According to r²SCAN, a MoSi₂ contact to Si(110) has an interface energy of 1.75 J/m^2. At the rVV10 level, chalcopyrite CuGaSe₂ [I4̄2d] shows a V/N of 23 Å³ per atom. Measurements on it find a volume of 21.76 Å³/atom (293 K, diffraction). According to r²SCAN, ordered GaSb₀.₁₂₅As₀.₈₇₅ [F4̄3m] (remark: signs depend on the cell's orientation) has a d14 of 4.7 pC/N. At the HSE level, Zn₃RuSe₈ [R3̄] shows a calculated E_gap of 1.0 eV. At the GGA-PBEsol level, a lanthanum atom occupying an yttrium lattice site (next to 3 S and 3 Se) in Y₈CSe₃S₄ [R3̄m] (site fraction 1/16) shows a DOS within ~0.4 eV of E_F of 0.346 states/eV per atom. According to r2SCAN+rVV10, non-crystalline Te₀.₆₇Si₀.₂In₀.₁₃ (remark: a learned potential made the glass; this method failed its lab check; its conductivities tend to be low) has an Allen–Feldman κ at 600 K of 0.114 W m-1 K-1. At the r2SCAN+U+rVV10 shifted to the HSE06 gap level, KVCl₄ [I4̄] shows an ordinary refractive index at 589 nm of 1.77 and a refractive index along the c axis at 589 nm of 1.75. At the r2SCAN+rVV10 level, ordered CdSe₀.₂₅S₀.₇₅ [Pmn2₁] shows a shortest Cd–S bond length of 2.53 Å and a shortest Cd–Se bond length of 2.63 Å. At the r²SCAN level, the (201) surface of RbNaZn3O4 [Cm] shows a surface energy of 0.6 J/m^2. At the r2SCAN+U level, Y₂MgMnO₆ [C2/m] shows an electric field gradient V_zz at Mn of 1.28 ×10²¹ V/m², an electric field gradient asymmetry η at the manganese nucleus of 0.58, an unsigned quadrupole coupling constant (QCC) of Mn of 10.2 MHz and a highest Mn NQR frequency of 2.90 MHz. At the HSE level, a silicon atom occupying an oxygen lattice site in tetragonal rutile SnO₂ (remark: further charges may be stable) shows an E_c − ε(+2/+1) of 0.10 eV and an E_c − ε(+1/0) of 0.03 eV. At the r²SCAN level, Ag₂Ga₃Al₄ [C2/m] shows a shortest Ga–Al bond length of 2.78 Å and a shortest Ag–Al bond length of 2.82 Å. According to r2SCAN+rVV10, fcc Pt(100) on cubic Co₂MnGa(110), lattice match 3 has a work of separation of 5.01 J/m^2, a shortest interatomic distance across the interface of 2.53 Å and an interfacial contact potential of 1.05 eV. According to MS0, cubic diamond (C) (-1.2% [111] uniaxial strain) has a V/N of 6 Å³ per atom. When unstrained C (Fd-3m) is measured, the volume is 5.67 Å³/atom (293 K, diffraction). According to r²SCAN, Cd2SnPbP4 [I-4] has an incompressibility of 61 GPa. According to r²SCAN, Sc₅NbCo₆ [Immm] has a d ln M/d ln V of 1.77 and a bulk modulus (K) of 117 GPa.